Calculated properties

rhombohedral Gd$_{2}$Co$_{3}$Zn$_{14}$ (R$\bar{3}$m, no. 166) / r²SCAN (remark: metallic, and in good metals electrons carry most of the heat) / Pugh ratio (K/G): 1.82 / longitudinal acoustic velocity: 4.63 km s⁻¹ / shear wave velocity: 2.61 km s⁻¹ / average elastic wave velocity v$_{m}$: 2.90 km s⁻¹ / Θ$_{D}$: 350 K / κ$_{min}$: 0.90 W/(m K)
monoclinic CaMg$_{4}$S$_{5}$ (C2/m, no. 12) / r²SCAN / largest ω$_{LO}$ among the polar modes: 400 cm⁻¹
LaAuGaAl$_{2}$, slab cut parallel to the (100) plane, approximately 9 Å in thickness, {100}-oriented with respect to the parent tetragonal axes / r²SCAN / workfunction: 4.03 eV
SrAgF6 (P-1) / r²SCAN / 45 component of the elastic stiffness tensor in Voigt notation: -4.9 GPa / 46 component of the elastic stiffness tensor in Voigt notation: -0.9 GPa / 56 component of the elastic stiffness tensor in Voigt notation: 12.8 GPa
tetragonal CsPb2Br5 (I4/mcm) / BLYP, Reuss's bound, as under hydrostatic pressure / bulk modulus: 7 GPa; vs experiment: bulk modulus 11.5 GPa (tetragonal layered, high-pressure diffraction)
monoclinic RbCe$_{2}$SbS$_{8}$ (Cm, no. 8) / r2SCAN+rVV10 / mean Bader atomic volume of rubidium: 25.3 Å^3 / mean Bader atomic volume of cerium: 17.9 Å^3 / mean Bader atomic volume of antimony: 25.8 Å^3 / mean Bader atomic volume of sulfur: 27.9 Å^3
AgCuAsO4 (I-4) / r²SCAN / convex hull distance ΔE$_{hull}$: 38 meV/atom / E$_{coh}$: 3.92 eV atom⁻¹ / mass density: 5.45 g/cm3
hexagonal LuCuO$_{2}$ (P6$_{3}$/mmc, no. 194) / r²SCAN / stiffness matrix element C33: 327.3 GPa / stiffness matrix element C44: 15.52 GPa / Hill-averaged Poisson ratio: 0.367
tetragonal ZnY$_{2}$Pd$_{3}$ (P4/mmm, no. 123) / HSE (remark: doubtful: the k-mesh, or the interpolation on it, may be too coarse) / D(E) averaged from about 0.2 eV below to about 0.2 eV above E$_{F}$: 0.494 states/eV per atom
Mg3CdTe4 (P-4m2), F on Te's site, site 2g at 0 0.5 0.63 / r2SCAN+rVV10 with HSE06 band edges / (+/−) charge transition level above the VBM: 1.66 eV / (+/−) charge transition level below the CBM: 1.11 eV
monoclinic NiWO$_{4}$ (P2/c, no. 13), W 4f7/2 XPS peak / r2SCAN+U / electron binding energy with the valence band edge E$_{v}$ taken as zero: 33.71 eV
tetragonal MnNi$_{3}$Cu$_{3}$ (I4mm, no. 107) / MACE-MPA-0 (machine-learned potential) / E$_{form}$: 0.07 eV atom⁻¹
tetragonal YNbCo$_{4}$B$_{4}$ (P4/mmm, no. 123) / r²SCAN / plasma frequency: 3.78 eV / rms band velocity at the Fermi level: 3.13 ×10⁵ m/s / ρ$_{0}$ × λ: 11.7 ×10⁻¹⁶ Ω m² / ħω_p,min: 3.64 eV / maximum Drude plasma frequency: 4.05 eV / ρλ along the most favorable axis: 10.6 ×10⁻¹⁶ Ω m²
AlGeO3 (P-31m), at 2.5 GPa / GGA-PBEsol / minimum optical phonon frequency ω$_{min}$ at the Γ point (imaginary modes negative): 192.6 cm⁻¹ / direction-averaged lattice contribution to the thermal conductivity at 300 K: 43.05 W/(m K) / in-plane (⊥ c) lattice thermal conductivity at 300 K: 48.86 W/(m K) / phonon thermal conductivity along the c-axis at 300 K: 31.45 W/(m K) / average lattice thermal conductivity of the isotopically pure crystal at 300 K: 44.63 W/(m K)
Pt2Mo-type VNi$_{2}$ (Immm, no. 71), +3% shear, axes [010] and [100] / MS-PBEl / calculated VBM–CBM gap: 0.00 eV
monoclinic Ca$_{5}$ZnO$_{6}$ (C2/m, no. 12), bismuth substitutional on zinc, 1 out of 4 / r2SCAN+D3(BJ) / calculated maximum gap around the Fermi energy: 3.437 eV / calculated E$_{gap}$ (HOMO-LUMO): 0.000 eV
monoclinic Cs$_{3}$VO(CO$_{3}$)(O$_{2}$)$_{2}$ (Cm, no. 8) / r²SCAN / mean Bader atomic volume of cesium: 35.8 Å^3 / mean Bader atomic volume of vanadium: 6.5 Å^3 / mean Bader atomic volume of carbon: 3.6 Å^3 / mean Bader atomic volume of oxygen: 15.8 Å^3
In$_{0.3125}$Ga$_{0.6875}$As$_{0.6875}$P$_{0.3125}$/AlP$_{0.125}$As$_{0.875}$ heterostructure, coherently strained to (001)-oriented GaAs / HSE06+SOC / conduction band offset ΔE$_{c}$ (positive if lower in In$_{0.3125}$Ga$_{0.6875}$As$_{0.6875}$P$_{0.3125}$): 0.148 eV / valence band offset ΔE$_{v}$ (positive if lower in AlP0.125As0.875): 0.581 eV / calculated energy gap of In$_{0.3125}$Ga$_{0.6875}$As$_{0.6875}$P$_{0.3125}$: 1.244 eV / calculated energy gap of AlP0.125As0.875: 1.974 eV
Sr3Mg2Ag4 (C2/m) / r²SCAN / (ρλ)_max (worst transport axis): 30.9 ×10⁻¹⁶ Ω m²
2H-AgGaO2 (P63/mmc) / r²SCAN / Ag RMS displacement per axis at 0 K: 0.039 Å / Ga RMS displacement per axis at 0 K: 0.036 Å / O RMS displacement per axis at 0 K: 0.051 Å
rock salt ZrC (Fm$\bar{3}$m, no. 225), uniaxially strained by +1% along [111] / GGA-PBEsol / minimum optical phonon frequency ω$_{min}$ at the Γ point (imaginary modes negative): 433.2 cm⁻¹
monoclinic Li$_{2}$NiO$_{2}$F (C2/m, no. 12) / r2SCANh / E$_{form}$: -2.15 eV atom⁻¹
tetragonal Ba$_{2}$Ca$_{2}$BiSbSe (I4mm, no. 107) / r2SCAN+rVV10 / convex hull distance ΔE$_{hull}$: 55 meV/atom / E$_{coh}$: 3.91 eV atom⁻¹ / mass density: 4.88 g/cm3 / formation energy with SOC: -1.483 eV atom⁻¹
monoclinic LiErO$_{2}$ (P2$_{1}$/c, no. 14) / r²SCAN (remark: without LO-TO splitting) / highest optical phonon frequency at Γ: 656 cm⁻¹
tetragonal NdAuSb$_{2}$ (P4/nmm, no. 129) / r2SCAN+rVV10 / (ρλ)_max (worst transport axis): 56.0 ×10⁻¹⁶ Ω m²
tetragonal Tl$_{2}$ZnSiTe$_{4}$ (I$\bar{4}$2m, no. 121), temperature: 900, bands: hse06, carriers: holes, doping: 19 / perturbation theory (r2SCAN) / high-frequency dielectric constant used as input to AMSET: 10.5
trigonal SrZnMnF$_{6}$ (P312, no. 149) / r2SCAN+U / Sr RMS displacement per axis at 0 K: 0.043 Å / Zn RMS displacement per axis at 0 K: 0.045 Å / Mn RMS displacement per axis at 0 K: 0.047 Å / F RMS displacement per axis at 0 K: 0.069 Å
monoclinic BeInF$_{5}$ (C2/c, no. 15) / HSE / calculated VBM–CBM gap: 7.59 eV
cubic Ra$_{2}$GdUO$_{6}$ (Fm$\bar{3}$m, no. 225) / r2SCAN+U / convex hull distance ΔE$_{hull}$: 0.0 meV/atom / mass density: 8.96 g/cm3
cubic Zn$_{2}$ZrO$_{4}$ (Fd$\bar{3}$m, no. 227) / r²SCAN (remark: doubtful) / hole effective mass m$_{h}$* harmonically averaged over directions: 1.280 m0
monoclinic Pd$_{8}$SnSi$_{2}$ (C2/m, no. 12) / r²SCAN / imaginary part of the interband dielectric function at 3 eV: 10 / imaginary part of the interband dielectric function at 5 eV: 5.9
R-phase BiFeO$_{3}$ / r²SCAN / mass density: 8.34 g/cm3 / E$_{compound}$ − E$_{competing}$ phases: 8 meV/atom / E$_{coh}$: 4.57 eV atom⁻¹; vs experiment: density 8.31 g/cm³ (polycrystal, pycnometer)